Calculated properties

At the HSE06 hybrid DFT level, orthorhombic AuAlO2 (Pna2_1, #33) shows a minimum optical phonon frequency ω_min at the Γ point (imaginary modes negative) of 17.54 1/cm.

At the r2SCAN meta-GGA level, cubic Rb2NaZnF6 (Fm-3m, #225) shows a spectral reflectance R(λ) at 450 nm of 23 %, a spectral reflectance R(λ) at 550 nm of 8 %, a spectral reflectance R(λ) at 633 nm of 4 % and a spectral reflectance R(λ) at 650 nm of 4 %.

At the r2SCAN meta-GGA level, Sc2Ni3Rh (R-3m) shows a shear modulus of elasticity of 61.6 GPa, an elastic modulus of 164 GPa, a transverse contraction ratio of 0.33, a volumetric mass density of 7.24 g/cm³, a bulk modulus of 164 GPa and a universal elastic anisotropy index of 0.35.

At the r2SCAN+rVV10 level, orthorhombic Ba7AsS5 (Cmcm, #63) shows a Js of 0.024 T and a spin polarization ratio at the Fermi level of 45 %.

At the r2SCAN meta-GGA level, Sc6Ta2C7 (C2/m) shows a shear modulus of elasticity of 122 GPa and an elastic modulus of 297 GPa.

At the HSE03 level, cubic FeCo2Ga (Fm-3m, #225) (biaxially strained by +0.8% in the (001) plane) shows a minimum optical phonon frequency ω_min at the Γ point (imaginary modes negative) of 185.4 1/cm.

At the r2SCAN meta-GGA level, triclinic CsRb3TlBr5 (P1, #1) shows a shear modulus (VRH average) of 6.32 GPa, a Hill Young's modulus EH of 16.46 GPa, a highest zone-center phonon frequency of the computed cell of 106.9 1/cm, an alloy formation enthalpy from the I4 parent compounds Cs4TlBr5 and Rb4TlBr5 of 4.213 meV/atom, a VRH Poisson's ratio of 0.302 and a polycrystalline P-wave velocity of 2.386 km s⁻¹.

According to r2SCAN+U, orthorhombic La3MoO7 (P2_12_12_1, #19) has a C11 of 138 GPa, a C12 of 59.6 GPa, a C13 of 89.5 GPa, a C22 of 225 GPa, a C23 of 115 GPa and a C33 of 225 GPa.

According to r2SCAN+rVV10, P-31m Ta2N(11-2-1) on F-43m LiAlSi(110) has a minimum distance across the interface d_min of 2.09 angstrom and an interface dipole potential step ΔV of 0.43 eV.

According to MVS, monoclinic Ca5P8 (C2/m, #12) ((001)-plane biaxial strain: +2%, cell clamped out of plane) has a hole effective mass (harmonic mean over directions) of 0.772 mₑ.

According to r2SCAN meta-GGA, wurtzite aluminum nitride has a magnetization M of 0.00 μ_B/atom.

As measured, C4H12N2O6V2 (P21/c) has a volume of 8.82 Å³/atom (293 K, diffraction). At the r2SCAN+U+rVV10 level, C4H12N2O6V2 (P21/c) shows an atomic volume of 8.8 Å³/atom.

At the r2SCAN meta-GGA level, Sc6AsS4 (Cmcm) shows a principal EFG component Vzz at the As site of 9.57 ×10²¹ V/m², an EFG asymmetry parameter η at the As site of 0.69, an unsigned quadrupole coupling constant (QCC) of As of 72.0 MHz and a highest ν_NQR(As) of 38.7 MHz.

According to r2SCAN meta-GGA, Ca3Ce2TiAs6 (C2/m) has a splitting of the top two valence bands of 0.00 eV.

According to r2SCAN meta-GGA, tetragonal RbCdPO4 (I-4, #82) has a volumetric mass density of 3.654 g/cm³, an avg. NN distance rNN of 1.812 angstrom, a unit-cell parameter a of 5.768 angstrom, a lattice parameter c of 8.002 angstrom and an average distance from the Rb site to its 4 nearest neighbors of 2.817 angstrom.

According to r2SCAN+rVV10, Y2SiO5(001) with an In(101) overlayer (remark: this method failed a lab check: a work of adhesion's change between two substrates) has an interfacial cleavage energy of 0.770 J/m2, a W_adh (upper limit 2 × metal surface energy) of 0.774 J/m2 and a contact angle (CA) of 60.2 deg.

At the r2SCAN meta-GGA level, tetragonal Sc4Rh5Zn (P4/mmm, #123) shows a volume-specific absorption cross-section σ_abs/V of a small sphere in H₂O (400–700 nm) of 21 μm²/μm³ and a volume-specific absorption cross-section σ_abs/V of a small sphere in H₂O (700–1350 nm) of 5.3 μm²/μm³.

According to r2SCAN+U, tetragonal CoPa2MoO8 (I-4, #82) has an electron effective mass for density of states calculations of 13 mₑ, a Nc at 300 K of 1.2e+21 cm⁻³, an energy distance to the next-lowest conduction band with the same spin orientation of 0.00 eV, an opposite-spin CB edge relative to the overall CB minimum of 0.02 eV, an effective mass (holes) of 6.3 mₑ and a valence-band density-of-states effective mass of 7.6 mₑ.

At the r2SCAN+rVV10 level, Rb6AlSb3 (P21/m) shows a principal EFG component Vzz at the Al site of 4.41 ×10²¹ V/m², an EFG asymmetry parameter η at the Al site of 0.19, an unsigned quadrupole coupling constant (QCC) of Al of 15.6 MHz and a highest ν_NQR(Al) of 4.66 MHz.

At the r2SCAN meta-GGA level, Pt14CuIn (Amm2) shows a (ρλ)_max (worst transport axis) of 19.1 ×10⁻¹⁶ Ω m².

At the DFT (PBEsol) level, orthorhombic BaSrSn (Pnma, #62) shows a K0 of 26 GPa.

According to rVV10, triclinic Nb2O2I3Br (P1, #1) has an atomic volume of 26.4 Å³/atom.

According to r2SCAN meta-GGA, orthorhombic NaH2PO4·2H2O (P2_12_12_1, #19) (remark: signs depend on the cell's orientation) has a second-order nonlinear coefficient d14 of 0.18 pm/V.

According to rev-vdW-DF2, mitrofanovite Pt3Te4 (R-3m, #166) has a volumetric mass density of 10.88 g/cm³, an energy above the convex hull of competing phases of -6 meV/atom and a DOS(EF) of 0.31 per eV per atom.